First-principles data

According to RPBE, a (010)-oriented surface of Sb3Sc4Te (Cmmm, No. 65) (remark: on the Sc2SbTe side of (010), nearest to Sc) has a RPBE energy barrier for dissociative chemisorption of N2(g) of 2.19 eV and an E_ads(dissociated N2, adjacent fragments, RPBE) of -0.38 eV.

According to DFT (PBEsol), ordered W0.5Mo0.5Al (Cmmm, No. 65) has a volume per atom of 15.1 Å3/atom.

At the r2SCAN meta-GGA level, KNb8O14 (Pbam) shows a volume per atom of 12.3 Å3/atom.

According to r²SCAN with HSE06 band edges, dinickel silicide/silicon(110), with Sb segregation (remark: this method failed its lab check) has an n-type Schottky barrier of 0.27 eV and a p-type Schottky barrier of 0.85 eV.

According to r2SCAN meta-GGA, Ir2NbSb2Sc (Pmn21, No. 31) has a largest linear electro-optic coefficient of 0.65 pm/V, a max. electro-optic FOM (n³r) of 41.3 pm/V and a max. EO figure of merit n³r/εr (εr parallel to the field) of 1.81 pm/V.

At the HSE06 hybrid DFT level, the point defect Fe_Al in Ag2Al2Se3Te (C2, No. 5) shows an E(0/-1) - E_VBM of 0.83 eV and an E_CBM - E(0/-1) of 1.37 eV.

At the r2SCAN meta-GGA level, Mo8VW3 (Immm, No. 71) shows an average interband dielectric loss factor ε″ over the 800–2500 nm band of 24.

According to r²SCAN + SOC, ZnTiO3 (R-3c) has a valence-band spin splitting Δv of 0.00 meV, a k-linear spin-splitting coefficient of the valence band of 0.00 eV Å, a conduction band spin-splitting energy of 0.00 meV and a CB spin-splitting coefficient α of 0.00 eV Å.

At the r²SCAN+rVV10 level, GePdSe3 (C2/m, No. 12) shows a Se a-axis RMS displacement at 298 K of 0.151 Å, a square root of the b-axis mean-square displacement of Se at 298 K of 0.094 Å and a Se c-axis RMS displacement at 298 K of 0.119 Å.

At the HSE06 hybrid DFT level, a nearest-neighbor La_Hf–Si_Hf pair in ordered Hf0.5Zr0.5O2 (Pc, No. 7) (ordered alloy) (remark: La_Hf–Si_Hf(-1) can rearrange into a lower defect; some electrons of La_Hf–Si_Hf(-3) may be the host's own) shows an E(-1/-3) - E_VBM of 5.24 eV and an E_CBM - E(-1/-3) of 0.34 eV.

According to r²SCAN+rVV10, Br3RhTe6 (R-3c, No. 167) has a VB1–VB2 splitting of 0.00 eV.

At the r2SCAN meta-GGA level, PdRhSr2Zn (Imm2, No. 44) shows a shear elastic modulus of 26.8 GPa, a modulus of elasticity in tension of 69.9 GPa, a lateral contraction ratio ν of 0.30, a density ρ of 6.44 g/cc, a bulk modulus of 59.0 GPa and a universal elastic anisotropy (AU) of 0.39.

At the r2SCAN meta-GGA level, Cr6P4Zr (P-6m2, No. 187) shows a Cr–P nearest-neighbor distance of 2.33 Å and a Zr–P nearest-neighbor distance of 2.78 Å.

At the rev-vdW-DF2 level, an isolated sheet of ordered InTe0.5Se0.5 (P63mc, No. 186) (layer count 1) shows a ΔHf of -0.31 eV/atom.

According to GW (G₀W₀@r²SCAN), O6Sn2Zr (P-31m, No. 162) (in the ZrGe2O6 lattice) has a theoretical direct band gap of 7.282 eV.

At the r2SCAN meta-GGA level, Al2Ba2Sn2Sr (Immm, No. 71) shows a magnitude of CQ(Sr) of 10.2 MHz, a frequency of the uppermost Sr NQR line of 1.58 MHz, a principal component of the electric field gradient at the aluminum site of -1.87 ×10²¹ V/m², a quadrupole asymmetry parameter for aluminum of 0.32, a magnitude of CQ(Al) of 6.64 MHz and a frequency of the uppermost Al NQR line of 1.95 MHz.

According to r²SCAN+rVV10, AuSbTe (P3m1, No. 156) has a Fermi-level DOS projected onto Au 5d orbitals (per eV per Au atom) of 0.11, a Fermi-level DOS projected onto Sb 5s orbitals (per eV per Sb atom) of 0.048, a Fermi-level DOS projected onto Sb 5p orbitals (per eV per Sb atom) of 0.48, a Fermi-level DOS projected onto Te 5s orbitals (per eV per Te atom) of 0.026 and a Fermi-level DOS projected onto Te 5p orbitals (per eV per Te atom) of 0.34.

According to r²SCAN shifted to the HSE06 gap, CeO8P2Sr (C2/m, No. 12) has a long-wavelength index of refraction of 1.79, an electronic part of the relative permittivity (εel) of 3.20, a 589 nm refractive index of 1.86, an optical anisotropy Δn in the long-wavelength limit of 0.066, an optical anisotropy Δn (589 nm) of 0.070 and a constringence of 13.

At the DFT (PBEsol) level, TiSe (Pnma) (-1.2% biaxial strain in the (001) plane) shows a volume per atom of 16.6 Å3/atom. In experiments on unstrained TiSe (Pnma), the volume is 17.56 Å³/atom (diffraction).

At the r2SCAN meta-GGA level, lithium zinc germanate (Li2ZnGeO4) (Pmn21, No. 31) (temperature: 600 K) shows a median mean free path of heat-carrying phonons of 29 nm, a median vg of heat-carrying phonons of 3.0 km s⁻¹ and a median lifetime of heat-carrying phonons of 9.1 ps.

At the AM05 level, AuNb (P21/m, No. 11) shows a theoretical energy band gap of 0.00 eV.

According to r2SCAN meta-GGA, CEr2Fe2Ge2 (C2/m, No. 12) (remark: 4f levels left out) has a theoretical energy band gap of 0.00 eV.

At the r²SCAN+U+rVV10 level, Br6CdCs2Cu (I4/mmm, No. 139) shows a theoretical energy band gap of 0.62 eV.

According to r²SCAN+U, CoCuO2Rb (Pbcn, No. 60) has a density ρ of 4.51 g/cc and a ΔE vs. competing phases of 55 meV/atom.

At the HSE06 hybrid DFT level, N6Pm5Sm (C2/m, No. 12) (remark: 4f levels left out) shows a theoretical smallest direct gap of 0.80 eV.

According to HSE06 hybrid DFT, ErP2RbSe7 (C2, No. 5) (remark: 4f levels left out) has a theoretical energy band gap of 2.28 eV.

According to HSE06 hybrid DFT, SiO2 (Cmc21) has a theoretical energy band gap of 7.63 eV. In experiments on SiO2 (quartz, P3121), the band gap is 9.0 eV (approximate).

At the r2SCAN meta-GGA level, LaCu9Ag2 (R-3m) shows a free-carrier plasma energy without interband screening of 4.27 eV, a minimum principal-axis bare plasma energy ħω_p,min of 4.08 eV, a first (lowest) plasmon energy of 7.96 eV, a negative of the ratio of the real to the imaginary part of the permittivity at 633 nm of 0.68, a percentage of solar radiation absorbed by an opaque slab of 32 % and a daylight transmittance of a 10 nm film of 31 %.

At the DFT (PBEsol) level, CdCo2NNi (P4/mmm, No. 123) shows a net spin moment of 0.38 Bohr magnetons per atom.

According to HSE06 hybrid DFT, Cl8Cu2RbTh (P-1, No. 2) has a theoretical smallest direct gap of 0.88 eV and a theoretical fundamental gap including spin–orbit effects of 0.88 eV.

At the DFT (PBEsol) level, Cd2Se3Zn (Cc, No. 9) shows a ΔHf of -0.60 eV/atom.

At the vdW-DF2 level, a (010)-oriented surface of Ge2Si3Sn (Cm, No. 8) (H-capped slab of thickness 4.0 Å) shows a theoretical direct band gap of 2.058 eV.